crystal; space group; case; theory; remark; result; measured
Pb₇Bi₄Se₁₃; C2/m; -; DFT (PBEsol); -; "lattice parameter a 13.995 Å; lattice parameter b 4.205 Å; c 23.454 Å; ∠(a, c) 96.69 deg"; a = 13.991, b = 4.262, c = 23.432 Å (300 K, on the paper's own axes)
Ti₂VNi₉; P4/mmm; -; r2SCAN meta-GGA; -; "plasma frequency 2.55 eV; square root of the mean-square Fermi velocity 2.97 ×10⁵ m/s; ρ·λ 28.2 ×10⁻¹⁶ Ω m²; smallest principal plasma frequency 2.23 eV; maximum Drude plasma frequency 2.70 eV; ρλ product along the best axis 24.0 ×10⁻¹⁶ Ω m²"; -
Sc₄GaBiN; Cmcm; -; r2SCAN meta-GGA; -; "principal component of the electric field gradient at the gallium site -1.78 ×10²¹ V/m²; Ga quadrupolar asymmetry parameter ηQ 0.13; size of the Ga NMR quadrupolar coupling CQ 7.37 MHz; Ga NQR frequency ν_NQR (highest line) 3.70 MHz; principal component of the electric field gradient at the bismuth site -9.39 ×10²¹ V/m²; Bi quadrupolar asymmetry parameter ηQ 0.46"; -
MgZnTeSe; R3m; missing Te atom, at the defect's most favorable μ limit; r²SCAN+rVV10 with HSE06 band edges; -; "formation energy (charge +2, Fermi level at VBM) 0.49 eV; formation energy (charge +1, Fermi level at VBM) 2.02 eV; formation energy (charge 0, Fermi level at VBM) 2.66 eV; formation energy (charge -1, Fermi level at VBM) 4.60 eV; formation energy (charge -2, Fermi level at VBM) 6.54 eV; formation energy (charge -3, Fermi level at VBM) 9.65 eV"; -
TeO2; P-1; holes; HSE06 with spin–orbit coupling; -; "thermoelectric power at room temperature and a carrier density of 1e+18 cm⁻³ 706 μV K⁻¹; thermoelectric power at room temperature and a carrier density of 1e+19 cm⁻³ 507 μV K⁻¹; thermoelectric power at room temperature and a carrier density of 1e+20 cm⁻³ 309 μV K⁻¹; thermoelectric power at room temperature and a carrier density of 1e+21 cm⁻³ 119 μV K⁻¹"; -
NbCoNiAl; F4̄3m; uniaxially strained by +1% along [111]; DFT (PBEsol); -; frequency of the lowest Γ-point optical mode (negative values denote imaginary frequencies) 87.52 1/cm; -
ZnTiF6; R-3; electrons; r²SCAN with spin–orbit coupling; The electrons are so heavy that they may hop rather than move in bands, which the calculation assumes; "maximum PF/τ at room temperature 7.2 ×10¹⁰ W/(m K² s); maximum PF/τ at 600 K 4.7 ×10¹⁰ W/(m K² s); maximum PF/τ at 900 K 3.3 ×10¹⁰ W/(m K² s)"; -
TiNbSe₄; P3̄m1; -; r²SCAN+D3(BJ); -; V/N 21.8 Å3/atom; -